| compound | symmetry | system | method | remark | result | experiment |
|---|---|---|---|---|---|---|
| BiAg3F7 | Cm, No. 8 | - | r2SCAN shifted to the HSE06 gap | - | refractive index along the b axis at 589 nm 0.76; refractive index at 589 nm at 3° to the c axis 1.61; refractive index (589 nm, nearly ⊥ bc plane) 1.77 | - |
| GaAlSn | P21/m | - | r2SCAN meta-GGA | - | density of states at the Fermi level with spin-orbit coupling 0.40 per eV per atom | - |
| Bi2Ca2Ba2O | I4/mmm, No. 139 | (100) face, Bi2Ca2Ba2O-terminated, with Bi2Ca2Ba2O beneath | r2SCAN+rVV10 | - | specific surface energy 1.0 J m-2 | - |
| Sr2PbSnSe4 | P2/m | - | r2SCAN+rVV10 | - | Se 4p PDOS per atom integrated over occupied states 5.0; DOS-weighted average of E − E_VBM over occupied Se 4p states -2.17 eV | - |
| Ga2Ti7 | P-3m1, No. 164 | - | r2SCAN meta-GGA | - | 11 component of the elastic stiffness tensor in Voigt notation 175 GPa; 12 component of the elastic stiffness tensor in Voigt notation 91.4 GPa; 13 component of the elastic stiffness tensor in Voigt notation 62.3 GPa; 33 component of the elastic stiffness tensor in Voigt notation 196 GPa; 44 component of the elastic stiffness tensor in Voigt notation 55.3 GPa; 14 component of the elastic stiffness tensor in Voigt notation 17.5 GPa | - |
| Zn2NbTi9 | P4/mmm, No. 123 | - | r2SCAN meta-GGA | - | heat of formation 0.0 eV per atom | - |
| Ga2Mg2Te5 | P-3m1, No. 164 | - | r2SCAN+rVV10 | - | heat of formation -0.6 eV per atom | - |
| ScOF | R-3m | - | HSE06 hybrid DFT | - | bulk modulus B 156 GPa | - |
| Fd-3m Si(100) on P43212 ZnP2(001) | - | - | r2SCAN+rVV10 | - | work of separation per unit area 1.45 J m-2; shortest nearest-neighbor distance across the interface 2.30 angstrom; interfacial dipole energy 0.675 eV | - |
| Mn5O8 | C2/m, No. 12 | (100) face, on: cation | r2SCAN+U | - | adsorption energy E_ads of CO on a surface metal or metalloid cation -0.56 eV; adsorption energy E_ads of H2O on a surface metal or metalloid cation -0.95 eV; cation-site adsorption energy of CO relative to that of H2O 0.38 eV | - |
| AgYAl | P63/mmc | on the lattice of MgYAl | r2SCAN meta-GGA | - | density of states within about 0.2 eV of the Fermi energy 0.555 states/eV per atom | - |
| CdK4Rb2P2Te | R-3m, No. 166 | - | HSE06 hybrid DFT | - | calculated band gap Eg 1.5 eV | - |
| CmPt2 | Fd-3m, No. 227 | +1% [111] uniaxial strain, lateral dimensions fixed | DFT (PBEsol) | - | average nearest-neighbor distance 2.856 angstrom; shortest Pt–neighbor distance in the first coordination shell 2.697 angstrom; distance from platinum to the furthest atom in its first coordination sphere 2.715 angstrom | - |
| Pt2Hf2Ca | I4/mmm, No. 139 | - | r2SCAN meta-GGA | - | Ca 3d PDOS at EF (states/eV/Ca atom) 0.33; Hf 5d PDOS at EF (states/eV/Hf atom) 0.41; Pt 5d PDOS at EF (states/eV/Pt atom) 0.085 | - |
| Mg2VN3 | Cmc21 | interstitial V | r2SCAN with HSE06 band edges | further charges may be stable | zero-phonon transition energy for electron capture by the q = +3 defect 1.74 eV; lattice reorganization energy λ (e⁻ capture, initial q = +3) 0.30 eV; peak emission energy Eem for electron capture at charge +3 (if radiative) 1.44 eV; FWHM at 300 K of the luminescence from electron capture by a centre of charge +3 0.38 eV | - |
| Sr3Ga3Ge2TaO14 | P321 | +3% biaxial strain in the (0001) plane, other dimensions held | r2SCAN+D3(BJ) | - | calculated direct band gap 4.120 eV | - |
| LaErS3 | P21/m | - | r2SCAN meta-GGA | - | 11 component of the elastic stiffness tensor in Voigt notation 125 GPa; 12 component of the elastic stiffness tensor in Voigt notation 51.4 GPa; 13 component of the elastic stiffness tensor in Voigt notation 53.8 GPa; 22 component of the elastic stiffness tensor in Voigt notation 150 GPa; 23 component of the elastic stiffness tensor in Voigt notation 55.0 GPa; 33 component of the elastic stiffness tensor in Voigt notation 126 GPa | - |
| NaLiVBr6 | C2 | - | r2SCAN+U+rVV10 | - | me* at 9° from c 1.9 m0; electron mass in a direction 9° away from the perpendicular to the b–c plane 2.9 m0; effective mass of electrons along the crystallographic b axis 3.0 m0 | - |
| YSbS3 | P2_1/m, No. 11 | - | r2SCAN+D4 | - | theoretical density 4.43 g/cm^3 | - |
| BaCoS2 | P-1 | - | r2SCAN meta-GGA | - | Ba 5p PDOS per atom integrated over occupied states 6.0; DOS-weighted average of E − E_VBM over occupied Ba 5p states -13.12 eV; Co 3d PDOS per atom integrated over occupied states 7.5; DOS-weighted average of E − E_VBM over occupied Co 3d states -2.73 eV; S 3p PDOS per atom integrated over occupied states 5.2; DOS-weighted average of E − E_VBM over occupied S 3p states -3.12 eV | - |
| PdLi2 | P6/mmm, No. 191 | - | r2SCAN meta-GGA | - | unscreened Drude plasma frequency ħω_p 6.07 eV; lowest principal unscreened plasma frequency 4.65 eV; ħω of the lowest plasmon 7.03 eV; onset of interband transitions 1.10 eV; total solar absorptance of an opaque surface 36 %; light transmittance τv of a 10 nm layer 26 % | - |
| rocksaline MoMgN2 | - | under biaxial strain of -1.5% in the (10-10) plane | r2SCAN meta-GGA | - | lattice constant c 10.36 angstrom; theoretical density 6.529 g/cm^3; average nearest-neighbor distance 2.106 angstrom; shortest Mo–neighbor distance in the first coordination shell 2.102 angstrom; distance from molybdenum to the furthest atom in its first coordination sphere 2.124 angstrom; lattice strain Δd/d0 of the (10-10) planes 0.701 % | unstrained MoMgN2 (P63/mmc): a = 2.911, c = 10.55 Å (298 K, diffraction) |
| Pt2ThKSb2 | P-3m1, No. 164 | - | r2SCAN+rVV10 | - | Sb-site Vzz -15.3 ×10²¹ V/m²; asymmetry parameter η of the Sb EFG tensor 0.00; modulus of the antimony nuclear quadrupole coupling e²Qq/h 201 MHz; Sb NQR frequency ν_NQR (highest line) 60.2 MHz | - |
| amorphous Nb58Zr18Te24 oxide | - | - | r2SCAN+rVV10 | a learned potential made the glass | clamped-ion relative permittivity 4.59; total static dielectric constant 26.8 | - |